Calculated properties

formula  space group  functional  result  experiment
strontianite (SrCO3)  Pnma  HSE06  lattice thermal conductivity along a at 300 K by the Boltzmann equation in HSE06 2.52 W/(m K); lattice thermal conductivity along b at 300 K by the Boltzmann equation in HSE06 2.56 W/(m K); lattice thermal conductivity along c at 300 K by the Boltzmann equation in HSE06 2.50 W/(m K); free path beyond which half of the heat is carried at 300 K by the Boltzmann equation in HSE06 10.1 nm; mean lattice thermal conductivity with one isotope of each element at 300 K by the Boltzmann equation in HSE06 2.55 W/(m K); share of the heat-carrying phonons' scattering that is by four-phonon collisions at 300 K by the Boltzmann equation in HSE06 16.7 %  thermal conductivity = 1.34 W/(m K) (polycrystal, 99% dense, 304 K, steady state)
LiSi2N3  Cmc21  HSE06  lattice thermal conductivity along a at 300 K by the Boltzmann equation in HSE06 50.15 W/(m K); lattice thermal conductivity along b at 300 K by the Boltzmann equation in HSE06 68.90 W/(m K); lattice thermal conductivity along c at 300 K by the Boltzmann equation in HSE06 65.84 W/(m K); free path beyond which half of the heat is carried at 300 K by the Boltzmann equation in HSE06 134.5 nm; mean lattice thermal conductivity with one isotope of each element at 300 K by the Boltzmann equation in HSE06 64.71 W/(m K); share of the heat-carrying phonons' scattering that is by four-phonon collisions at 300 K by the Boltzmann equation in HSE06 6.7 %  -
monoclinic Y2O3  C2/m  HSE06  lattice thermal conductivity along a at 300 K by the Boltzmann equation in HSE06 4.28 W/(m K); lattice thermal conductivity along b at 300 K by the Boltzmann equation in HSE06 5.29 W/(m K); lattice thermal conductivity along c at 300 K by the Boltzmann equation in HSE06 3.96 W/(m K); free path beyond which half of the heat is carried at 300 K by the Boltzmann equation in HSE06 31.8 nm; mean lattice thermal conductivity with one isotope of each element at 300 K by the Boltzmann equation in HSE06 4.52 W/(m K); share of the heat-carrying phonons' scattering that is by four-phonon collisions in HSE06 at 300 K 10 %  Y2O3 (Ia-3): thermal conductivity = 14 W/(m K) (293 K), thermal conductivity = 13.5 W/(m K) (approximate value)